Calculated properties

Within HSE06, LaI3 (space group Cmcm) is found to have a calculated least direct gap of 2.89 eV, a calculated band gap with spin-orbit coupling of 2.38 eV and a calculated least direct gap with spin-orbit coupling of 2.70 eV. In experiments on it, the band gap is 3.3 eV.
Cs2LiSnBr5 (space group Cmc21) was studied in r2SCAN+rVV10, where its calculated least direct gap equals 2.89 eV and its calculated band gap with spin-orbit coupling equals 2.58 eV.
LiH2SeI (space group Pmma) was studied in HSE06, where its calculated least direct gap equals 4.54 eV, its calculated band gap with spin-orbit coupling equals 4.06 eV and its calculated least direct gap with spin-orbit coupling equals 4.23 eV.
ordered TlHg1.5Cd1.5SnAsSe6 (space group C2) was studied in r2SCAN+rVV10, where its calculated least direct gap equals 1.57 eV.
Within HSE06, Rb2AuBrF8 (space group Immm) is found to have a calculated least direct gap of 4.19 eV, a calculated band gap with spin-orbit coupling of 4.24 eV and a calculated least direct gap with spin-orbit coupling of 4.27 eV.
Within HSE06, C24H34Cl4N2O4Ti (space group P-1) is found to have a calculated least direct gap of 2.88 eV and a calculated band gap with spin-orbit coupling of 2.77 eV.
yellow-phase CsSnI3 (space group Pnma) was studied in GGA-PBEsol, where its calculated least direct gap equals 2.00 eV.
ZnSe3O9 (space group Cc) was studied in HSE06, where its calculated least direct gap equals 4.97 eV and its calculated band gap with spin-orbit coupling equals 4.84 eV.